[r²SCAN+rVV10] triclinic C₁₂H₁₁NO₂S₂ (P-1, triclinic): electron mass (at 11° from a) = 1.6 m_e, electron mass (at 9° from [011]) = 6.8 m_e, electron mass (at 23° from the normal to the ac plane) = 14 m_e
[DFT (r2SCAN)] tetragonal CdCs₂O₂ (I4/mmm, tetragonal), in the unit cell of Rb₂CdO₂: computed band gap = 2.12 eV
[r²SCAN+DMFT at 600 K with a fixed double counting] TaCrRu2 (Fm-3m), double counting: fixed, bands: r2scan, kelvin: 600: magnetic ions' share of the states at the poorer edge of the gap by DMFT, taken as 0 if there is no gap or a wide band sets it = 0.00 %
[r²SCAN+U] monoclinic cobalt borate phosphate (Cm, monoclinic): formation energy = -1.99 eV/atom
[r²SCAN+U+rVV10] triclinic Cl₈Cu₂KMo (P-1, triclinic): other spins edge below the valence band top = 0.42 eV, other spins edge above the conduction band bottom = 1.59 eV
[the Hubbard-I limit (on PBEsol, with multiplets scaled to measurement)] tetragonal PrSbTe (P4/nmm, tetragonal): f ion's valence in the Hubbard-I limit = 3, energy to bring an electron from the filled bands into the f shell, in the Hubbard-I limit = 2.9 eV
[DFT (r2SCAN)] tetragonal In₇Ir₂Y (I4/mmm, tetragonal): shear modulus = 39.0 GPa, Young's modulus = 102 GPa, Poisson ratio = 0.31, density = 9.38 g/cm³, hydrostatic bulk modulus = 88.2 GPa, universal anisotropy index = 0.09
[DFT-PBEsol] monoclinic ordered Sc₂S₀.₅Se₂.₅ (C2/m, monoclinic): formation energy = -1.68 eV/atom
[r²SCAN + SOC] monoclinic Cs₂NbS₂Se (C2/m, monoclinic): valence spin splitting = 0.00 meV, valence spin splitting coefficient α = 0.00 eV Å, conduction spin splitting = 0.00 meV, conduction spin splitting coefficient α = 0.00 eV Å
[r²SCAN+U+rVV10] rhombohedral Cl₈In₃MnTl₃ (R-3m, rhombohedral): site moments (Mn) = 4.52 μB
[DFT (r2SCAN)] orthorhombic Sn₄Sr (Cmcm, orthorhombic): bulk modulus = 45 GPa
[DFT (r2SCAN)] YCuSn3 (Pbcm): formation energy = -0.33 eV/atom